Calculated properties

Task: estimate the DFT-r2SCAN result for Zn2P2O7 (P21/c).
Answer: hole self-trapping energy 0.74 eV and depth of the self-trapped hole's level 2.27 eV

Task: estimate the DFT-r2SCAN result for tetragonal NaLaS$_{2}$ (I4$_{1}$/amd, no. 141).
Answer: volume 25.6 Å³ per atom

Q: What does HSE06 with spin-orbit coupling give for rhombohedral NaAcS$_{2}$ (R$\bar{3}$m, no. 166)?
A: The calculated band gap is 3.65 eV.

Q: What does r2SCAN+rVV10 give for hexagonal KCuTe (P6$_{3}$/mmc, no. 194)?
A: The formation energy is -0.69 eV per atom.

Task: estimate the PET-OMat-S+D3(BJ) (machine-learned potential) result for a two-dimensional structure of rhombohedral BiSbSTe$_{2}$ (R3m, no. 160) (1L).
Answer: cleavage energy 0.35 J/m²

Q: What does HSE06, on the structure from r2SCAN+rVV10, of the electrons alone, at long wavelengths give for Na3AlF6 (P-31c)?
A: The refractive index in HSE06 is 1.315 and the birefringence in HSE06 is 0.001.
Experimentally, Na3AlF6 (P21/c) has a refractive index of 1.338. Experimentally, Na3AlF6 (cryolite, monoclinic, P21/c) has a size of the birefringence of 0.001 (at 589 nm, maximum birefringence).

Task: estimate the PBEsol+DMFT at 600 K with a fixed double counting result for cubic Mn$_{3}$ZnC (Pm$\bar{3}$m, no. 221) (double counting: fixed, kelvin: 600).
Answer: magnetic ions' share of the states at the poorer edge of the gap by DMFT, taken as 0 if there is no gap or a wide band sets it 0.0 %

Q: What does DFT-PBE give for tetragonal BaScSi (P4/nmm, no. 129)?
A: The density is 3.99 g/cm³, the energy above competing phases is 73 meV/atom, the cohesive energy is 4.01 eV/atom and the states at Fermi level is 1.14 per eV per atom.

Task: estimate the LDA (VWN)+SOC result for tetragonal Al$_{2}$Pt (I4/mmm, no. 139).
Answer: density of states within about 0.2 eV of the Fermi level 0.243 states/eV per atom and mean Fermi velocity 9.253 10⁵ m/s

Task: estimate the DFT-HSE06 result for InGa3AsP3 (Pmm2).
Answer: magnetic moment 0.00 μB per atom

Task: estimate the DFT-r2SCAN result for MoRu5 (P-6m2).
Answer: density of states within about 0.2 eV of the Fermi level 0.896 states/eV per atom, Drude plasma energy (mean over directions) 7.263 eV, Drude plasma energy (in the basal plane) 7.533 eV, Drude plasma energy (along c) 6.690 eV, resistivity times mean free path, ρλ (mean over directions) 5.593 10⁻¹⁶ Ω m² and resistivity times mean free path, ρλ (in the basal plane) 5.490 10⁻¹⁶ Ω m²

Task: estimate the r2SCAN+rVV10 result for orthorhombic NaGeBr$_{3}$ (Cmcm, no. 63).
Answer: density 4.13 g/cm³, energy above competing phases 27 meV/atom and cohesive energy 2.96 eV/atom

Task: estimate the DFT (LDA) result for MnP-type PtSi(001) surface (11.8-Å-thick slab) (remark: doubtful: it includes the strain energy of another functional's geometry).
Answer: surface energy 1.97 J/m²

Task: estimate the PBEsol with the coupling to phonons result for cubic SrAuAl (P2$_{1}$3, no. 198).
Answer: Sommerfeld coefficient γ 2.28 mJ/(mol K²)

Q: What does r2SCAN+U give for MnCl2 (P-3m1)?
A: The formation energy is -1.62 eV per atom.
As measured, MnCl2 (R-3m) has a formation enthalpy of -113 kcal/mol (298 K).

Task: estimate the DFT-r2SCAN result for distorted infinite-layer CaFeO$_{2}$.
Answer: spin polarisation of a current along its best direction 0.0 %, largest altermagnetic splitting 0.00 eV, mean altermagnetic splitting 0.000 eV and lead of the best altermagnetic order over the best other -26.4 meV per magnetic atom

Q: What does DFT-PBEsol give for hexagonal CsO (P6$_{3}$/mmc, no. 194)?
A: The electron effective mass is 0.89 electron masses.

Q: What does DFT-r2SCAN give for orthorhombic BaCu$_{2}$Pd$_{4}$O$_{8}$ (Cmmm, no. 65)?
A: The magnetic moment is 0.00 μB per atom.

Task: estimate the DFT-PBE result for cubic Ca$_{2}$TlPb (Fm$\bar{3}$m, no. 225).
Answer: formation energy -0.49 eV per atom

Q: What does TPSS give for cubic Al$_{3}$BN$_{4}$ (P$\bar{4}$3m, no. 215)?
A: The volume is 9.3 Å³ per atom.

Task: estimate the MACE-MPA-0 (machine-learned potential) result for cuprite Cu$_{2}$O (under 15 GPa pressure).
Answer: volume 12.0 Å³ per atom
Experiment gives Cu2O (Pn-3m) at ambient pressure a volume of 12.96 Å³/atom (diffraction).

Q: What does an independent-particle absorption spectrum with spin-orbit coupling (r2SCAN, with HSE06's shift) give for CsRbBr6 (I422) (gap: HSE06, wavelength: 589, thickness: 500)?
A: The calculated height of the onset of absorption above the band gap with spin-orbit coupling is 0.00 eV, the refractive index at 589 nm with spin-orbit coupling is 2.38 and the birefringence at 589 nm with spin-orbit coupling is 1.092.

Task: estimate the DFT-r2SCAN result for hexagonal Ra$_{2}$LaOsO$_{6}$ (P6$_{3}$mc, no. 186).
Answer: calculated least direct gap 1.45 eV

Q: What does r2SCAN+U+rVV10 give for triclinic Fe(OH)$_{3}$·H$_{2}$O (P1, no. 1)?
A: The density is 2.94 g/cm³ and the energy above competing phases is 37 meV/atom.

Task: estimate the DFT-HSE06 result for tetragonal RaCd$_{2}$As$_{2}$ (I4/mmm, no. 139).
Answer: calculated band gap 0.60 eV

Q: What does DFT-r2SCAN give for tetragonal TiNbC$_{2}$ (I4$_{1}$/amd, no. 141)?
A: The calculated band gap is 0.00 eV.

Task: estimate the DFT-r2SCAN result for filled skutterudite LaOs$_{4}$P$_{12}$.
Answer: density 7.91 g/cm³, energy above competing phases -10 meV/atom, cohesive energy 5.24 eV/atom and states at Fermi level 0.30 per eV per atom

Task: estimate the PBEsol+D3 result for alpha-BeBr$_{2}$.
Answer: formation energy -1.23 eV per atom
In experiments on it, the formation enthalpy is -88 kcal/mol.

Task: estimate the r2SCAN+rVV10 result for trigonal Sc$_{2}$MoO$_{6}$ (P312, no. 149).
Answer: formation energy -3.07 eV per atom

Q: What does DFT-r2SCAN give for tetragonal CaMnSi (P4/nmm, no. 129)?
A: The density is 3.29 g/cm³ and the cohesive energy is 3.85 eV/atom.

Q: What does DFT-PBEsol give for Li2AuSn (F-43m)?
A: The density of states within about 0.2 eV of the Fermi level is 0.250 states/eV per atom, the mean Fermi velocity is 10.62 10⁵ m/s, the shear modulus (Hill average) is 28.60 GPa, the Young's modulus (Hill average) is 74.97 GPa, the elastic constant C11 is 80.45 GPa and the elastic constant C12 is 58.67 GPa.

Q: What does HSE06 without dispersion (on r2SCAN+rVV10's structures) give for orthorhombic SnSO$_{4}$ (Pnma, no. 62) (scheme: MBD-FI, parts: layers)?
A: The exfoliation energy in HSE06 without a dispersion term is 15.9 meV/Å².